NaLi2Pd4H (I4mm) by DFT-r2SCAN => volume 13.2 Å³/atom
YCdSi (I4/mmm) by DFT-r2SCAN => density 5.83 g/cm³, energy above competing phases 73 meV/atom, cohesive energy 3.83 eV/atom, states at Fermi level 0.26 per eV per atom
Ti$_2$NbC$_2$N (I4mm) by DFT-PBEsol (remark: without LO-TO splitting) => top optical phonon 660 cm-1
LaMgIn(11-20) surface (P6$_3$/mmc) by DFT-r2SCAN => surface energy 0.78 J/m2
alpha-GeTe (R3m), -3% uniaxial strain along [1-100] by DFT-r2SCAN => volume 27.7 Å³/atom; vs lab value: unstrained GeTe (Fm-3m): volume 26.81 Å³/atom (diffraction)
Li$_2$TbGa (Fm-3m), temperature: 300, doping: 20 by DFT-PBEsol (remark: 4f levels left out) => conductivity mass with 10²⁰ electrons per cm³ at 300 K 0.27 mₑ, complexity factor with 10²⁰ electrons per cm³ at 300 K 9.8, conductivity mass with 10²⁰ holes per cm³ at 300 K 0.35 mₑ, complexity factor with 10²⁰ holes per cm³ at 300 K 4.5
BaCo$_4$O$_8$ (R-3) by r²SCAN+U => largest atomic moment 2.84 μB, magnetisation 0.00 T, lead of parallel spins over the best other order -170 meV per magnetic atom
Sr$_2$GaGeP (P2$_1$/m) by r²SCAN+rVV10 => energy of formation -0.87 eV/atom
K$_3$OsNb$_2$O$_9$ (P-3m1) by DFT-r2SCAN => density 5.68 g/cm³, cohesive energy 5.62 eV/atom
hexagonal ReB$_2$ (P6$_3$/mmc) by DFT-r2SCAN => density of states within about 0.2 eV of the Fermi level 0.197 states/eV per atom
LiVCl$_3$ (R3c) by r²SCAN+U => lead of parallel spins over the best other order 2 meV per magnetic atom
hexagonal La$_2$O$_3$ by DFT-PBEsol => lowest optical phonon at the zone centre (negative if imaginary) 104.0 cm⁻¹, mean lattice thermal conductivity at 300 K 4.101 W/(m K), lattice thermal conductivity across the c axis at 300 K 4.148 W/(m K), lattice thermal conductivity along the c axis at 300 K 4.006 W/(m K), mean lattice thermal conductivity at 300 K with a single isotope of each element 4.102 W/(m K)
Y$_2$TeI (R-3m) by r²SCAN+rVV10 => density 5.93 g/cm³, energy above competing phases 252 meV/atom, cohesive energy 4.27 eV/atom, states at Fermi level 0.55 per eV per atom
ordered Ba$_{0.5}$Sr$_{0.5}$O (P4/mmm) by DFT (LDA) (remark: doubtful: the cell and its end members may not have kept one structure) => energy of mixing from SrO and BaO in the Fm-3m structure 59.32 meV/atom
Ba$_2$ScTaO$_6$ (P4/mmm) by GW (G₀W₀@PBE) => calculated band gap 2.51 eV; vs lab value: Ba2ScTaO6 (Fm-3m): band gap 4.66 eV (powder, diffuse reflectance)
TaNbN (Pca2$_1$) by DFT-PBEsol => volume 13.1 Å³/atom